First-principles data

Within hybrid DFT (HSE06), boron nitride in No. 38 is found to have a calculated lowest direct bandgap of 1.91 eV, a theoretical density of 2.60 g/cm³ and a ΔE vs. competing phases of 165 meV per atom. In experiments on BN (cubic, F-43m), the density is 3.49 g/cm³ (polycrystal, compact pressed at 2440 C, no residual graphitic BN, water immersion). In experiments on BN (hexagonal layered, P63/mmc), the smallest direct gap is 6.36 eV (film, 300 K, photocurrent excitation spectroscopy).
Li2PrBO4 in No. 121 was studied in hybrid DFT (HSE06) (remark: 4f levels left out), where its calculated lowest direct bandgap equals 5.93 eV.
Ca2ZnP2 in No. 36 was studied in hybrid DFT (HSE06), where its calculated lowest direct bandgap equals 2.00 eV and its calculated energy gap including spin-orbit interaction equals 1.71 eV.
Within hybrid DFT (HSE06), ordered Ba0.5Sr0.5SiN2 in No. 36 is found to have a calculated lowest direct bandgap of 4.18 eV.
Within hybrid DFT (HSE06), Sc2Ti3O9 in No. 63 is found to have a calculated lowest direct bandgap of 4.57 eV.
Within r2SCAN+rVV10, CeSCl in No. 61 is found to have a calculated lowest direct bandgap of 0.76 eV.
Within hybrid DFT (HSE06), zinc-blende ZnSe in No. 216 is found to have a calculated lowest direct bandgap of 2.47 eV and a calculated energy gap including spin-orbit interaction of 2.33 eV. In the lab, ZnSe (F-43m) shows a band gap of 2.7 eV (bulk) and a band gap of 2.67 eV (300 K, direct).
Na6MnTe4 in No. 186 was studied in hybrid DFT (HSE06), where its calculated lowest direct bandgap equals 2.60 eV and its calculated energy gap including spin-orbit interaction equals 2.50 eV.
Within hybrid DFT (HSE06), RbTlAt4 in No. 107 is found to have a calculated lowest direct bandgap of 1.84 eV.
Within r2SCAN+rVV10, potassium bismuth sulfide in No. 166 is found to have a calculated lowest direct bandgap of 2.07 eV and a calculated energy gap including spin-orbit interaction of 1.23 eV. In experiments on it, the band gap is 1.55 eV (powder, diffuse reflectance). In experiments on KBiS2 (alloy, Fm-3m), the band gap is 1.23 eV (diffuse reflectance).
Within hybrid DFT (HSE06), NiTe6O13 in No. 148 is found to have a calculated lowest direct bandgap of 4.25 eV and a calculated energy gap including spin-orbit interaction of 4.12 eV.
Within DFT (r2SCAN), Sr2EuSbO6 in No. 14 is found to have a calculated lowest direct bandgap of 0.67 eV and a calculated energy gap including spin-orbit interaction of 0.55 eV.
Within hybrid DFT (HSE06), AcAuAsH in No. 156 is found to have a calculated lowest direct bandgap of 1.01 eV, a calculated energy gap including spin-orbit interaction of 0.36 eV and a calculated lowest direct energy gap with spin–orbit effects of 0.95 eV.
Within hybrid DFT (HSE06), NaAg2SbCl8 in No. 2 is found to have a calculated lowest direct bandgap of 1.53 eV, a calculated energy gap including spin-orbit interaction of 1.49 eV and a calculated lowest direct energy gap with spin–orbit effects of 1.53 eV.
Within hybrid DFT (HSE06), K2BeCl4 in No. 11 is found to have a calculated lowest direct bandgap of 7.00 eV and a calculated energy gap including spin-orbit interaction of 6.98 eV.
Rb3Rh2H9 in P63/mmc was studied in hybrid DFT (HSE06), where its calculated lowest direct bandgap equals 3.59 eV and its calculated energy gap including spin-orbit interaction equals 3.56 eV.
Within hybrid DFT (HSE06), Rb2NpF6 in No. 63 is found to have a calculated lowest direct bandgap of 3.97 eV.
Within hybrid DFT (HSE06), Ti12O23(O2) in No. 8 is found to have a calculated lowest direct bandgap of 3.96 eV.
HoAsO4 in I41/amd was studied in GW (G0W0@r2SCAN) (remark: 4f levels left out), where its calculated lowest direct bandgap equals 7.18 eV, its Z factor at the valence band edge equals 0.79 and its quasiparticle weight at the conduction band minimum equals 0.84.
Tl2SrF4 in No. 139 was studied in hybrid DFT (HSE06), where its calculated lowest direct bandgap equals 4.77 eV.
Within hybrid DFT (HSE06), CaGeTe2 in No. 6 is found to have a calculated lowest direct bandgap of 1.39 eV, a calculated energy gap including spin-orbit interaction of 1.14 eV, a theoretical density of 4.93 g/cm³ and a ΔE vs. competing phases of 41 meV per atom.
Within hybrid DFT (HSE06), strontium hydroxide bromide in No. 12 is found to have a calculated lowest direct bandgap of 5.75 eV and a calculated energy gap including spin-orbit interaction of 5.69 eV.
Within hybrid DFT (HSE06), In3CrO6 in No. 148 is found to have a calculated lowest direct bandgap of 3.06 eV.
Ba3Sr3Bi2N2 in P63/mmc was studied in hybrid DFT (HSE06), where its calculated lowest direct bandgap equals 1.31 eV, its theoretical density equals 5.96 g/cm³ and its ΔE vs. competing phases equals 11 meV per atom.